Values from experiment

InNb3 (A15, Pm-3n, Z = 2, high-pressure phase) by measurement -> volume of the unit cell 149.1 Å³, or 18.64 Å³ per atom
Mn2BiO5 (Pbam, 32 atoms per cell, diffraction) by measurement -> volume of the unit cell 371 Å³, or 11.59 Å³ per atom
MnSc2S4 (spinel, Fd-3m, 56 atoms per cell, X-ray diffraction) by measurement -> volume of the unit cell 1195 Å³, or 21.35 Å³ per atom
Te2H2O3F4 (Fdd2, 88 atoms per cell, diffraction) by measurement -> volume of the unit cell 1156 Å³, or 13.14 Å³ per atom
CsGdCdSe3 (Cmcm, 24 atoms per cell, 153 K, diffraction) by measurement -> volume of the unit cell 755.6 Å³, or 31.48 Å³ per atom
NiGe (Pnma, 8 atoms per cell) by measurement -> volume of the unit cell 107.2 Å³, or 13.40 Å³ per atom
GdMg (CsCl type, Pm-3m, 2 atoms per cell, 298 K) by measurement -> volume of the unit cell 55.92 Å³, or 27.96 Å³ per atom
Ti3In4 (Ti3In4 type, P4/mbm, 14 atoms per cell, 298 K, X-ray diffraction) by measurement -> volume of the unit cell 311 Å³, or 22.21 Å³ per atom
Th (α, Fm-3m, 4 atoms per cell, X-ray diffraction) by measurement -> volume of the unit cell 131.4 Å³, or 32.85 Å³ per atom
BaCr2O4 (Pmmn, 28 atoms per cell, diffraction) by measurement -> volume of the unit cell 374.3 Å³, or 13.37 Å³ per atom
GdFe4P12 (Im-3, Z = 2, powder XRD) by measurement -> volume of the unit cell 473.9 Å³, or 13.94 Å³ per atom
C8H8N2O3 (P-1, 42 atoms per cell, 130 K, diffraction) by measurement -> volume of the unit cell 400.4 Å³, or 9.53 Å³ per atom